First-principles data

formula & space group & method & remark & heat of formation [eV/atom] & measured \\
\hline
SrZnSbH & #156 & HSE06 & - & -0.71 & - \\
TaBe2 & #191 & r2SCAN & - & -0.23 & - \\
Ge & P-3m1 & r2SCAN & - & 0.13 & - \\
CaCu5 & #191 & r2SCAN & - & -0.12 & - \\
HfIr2NiSi4 & #6 & LDA & doubtful: it includes the strain energy of another functional's geometry & -0.55 & - \\
Ir5Sb3Te5Se2 & #8 & r2SCAN+rVV10 & - & -0.37 & - \\
ZrTi2Cl6 & #162 & r2SCAN+rVV10 & - & -1.86 & - \\
Ti2AlB & #194 & r2SCAN & - & -0.40 & - \\
Zr2Nb2MoAl & Amm2 & r2SCAN & - & -0.19 & - \\
Na3H3Se2S & P3m1 & r2SCAN & - & -0.74 & - \\
Ag2BiTeI3 & #38 & r2SCAN+rVV10 & - & -0.29 & - \\
V5O4F2 & #164 & r2SCAN+rVV10 & - & -2.46 & - \\
K4MgP2 & R-3m & r2SCAN & - & -0.47 & - \\
LiBF4 & #4 & r2SCAN & - & -3.18 & LiBF4 (P3121): formation enthalpy -3.184 eV/atom (298.15 K, National Bureau of Standards critical evaluation of thermochemical measurements) \\
Li9Sn & #88 & r2SCAN & - & -0.19 & - \\
YTaC2 & #166 & RPBE & doubtful: it includes the strain energy of another functional's geometry & -0.53 & - \\